DFT results

HSE06 run on scandium(III) sulfide (C2/c), (010) surface plane, 16.3 Å thick film finished: calculated band gap = 2.2 eV; vs observed: bulk Sc2S3 (Fddd): band gap = 2.53 eV (powder, diffuse reflection spectroscopy)
HSE06 with spin–orbit coupling run on MgZnSeS (P3m1), electrons finished: Seebeck coefficient at 300 K (doping 1e+18 per cm³) = -277 μV/K, Seebeck coefficient at 300 K (doping 1e+19 per cm³) = -109 μV/K, Seebeck coefficient at 300 K (doping 1e+20 per cm³) = -28 μV/K
r2SCAN run on Hf4Ir3Nb (I4/mmm) finished: interband ε2 (0.5 eV) = 87, interband ε2 (0.75 eV) = 54, interband ε2 (1 eV) = 49, interband ε2 (1.25 eV) = 38, interband ε2 (1.5 eV) = 28, interband ε2 (2 eV) = 29
r²SCAN+D3 run on orthorhombic perovskite neodymium scandate finished: bulk modulus = 178 GPa
r2SCAN run on Hf2Ni2Al (Cmmm) finished: width of hyperbolic range = 0.00 eV, mean interband ε2 from 800 to 2500 nm = 36
PBEsol run on NbRuV (I4mm) finished: elastic constant C13 = 167.3 GPa, elastic constant C33 = 383.4 GPa, elastic constant C44 = 84.98 GPa, Poisson's ratio (Hill average) = 0.340, longitudinal speed of sound in a polycrystal = 6.192 km/s, transverse speed of sound in a polycrystal = 3.046 km/s
r2SCAN run on PdAuSb4 (P4/mmm) (remark: without LO-TO splitting) finished: highest zone-center phonon frequency = 137 cm-1
HSE06 with spin–orbit coupling run on C5Ca4Ni3 (C2/m) finished: undoped Seebeck coefficient with scattering by density of states (300 K) = -21 μV/K, undoped Seebeck coefficient with scattering by density of states (600 K) = -41 μV/K, undoped Seebeck coefficient with scattering by density of states (900 K) = -47 μV/K